Calculated properties

monoclinic ZrTh₂Sr₃As₆ (C2/m)
functional: r2SCAN+rVV10
energy above hull: 22 meV/atom
cohesive energy: 5.09 eV/atom
density: 6.31 g/cm³
formation energy with spin-orbit coupling: -1.519 eV/atom

orthorhombic MgTe (magnesium telluride) (Pnnm)
functional: r2SCAN+rVV10
volume: 33.8 Å³ per atom
experiment: MgTe (P63mc): volume = 32.42 Å³/atom (diffraction)

tetragonal BeAg₂SiTe₄ (I4̄), electrons
functional: r2SCAN + SOC
Seebeck coefficient at 600 K (doping 1e+18 per cm³): -529 μV/K
Seebeck coefficient at 600 K (doping 1e+19 per cm³): -334 μV/K
Seebeck coefficient at 600 K (doping 1e+20 per cm³): -162 μV/K
Seebeck coefficient at 600 K (doping 1e+21 per cm³): -70 μV/K

La5In4Al (P4/mmm)
functional: DFT (r2SCAN)
remark: metallic, and in good metals electrons carry most of the heat
bulk over shear modulus: 2.26
longitudinal sound speed: 3.56 km/s
transverse sound speed: 1.88 km/s
mean sound speed: 2.10 km/s
Debye temperature: 200 K
minimum lattice thermal conductivity: 0.42 W/(m K)

cubic RhCo₄Nb (F4̄3m)
functional: DFT (r2SCAN)
remark: metallic, and in good metals electrons carry most of the heat
bulk over shear modulus: 2.74
longitudinal sound speed: 5.88 km/s
transverse sound speed: 2.91 km/s
mean sound speed: 3.27 km/s
Debye temperature: 420 K
minimum lattice thermal conductivity: 1.2 W/(m K)

hexagonal Ti₅Ge₃ (P6₃/mcm), dilute Cu solute
functional: DFT (r2SCAN)
remark: it replaces Ge; with a chemical potential of -1.94 eV for the replaced atom
heat of solution from its element: 0.07 eV

LaY2Cu2Al7 (R-3m)
functional: DFT (r2SCAN)
resistivity times mean free path along worst axis: 23.5 ×10⁻¹⁶ Ω m²

rock-salt indium nitride, (210) face
functional: DFT (r2SCAN)
surface energy: 1.36 J/m²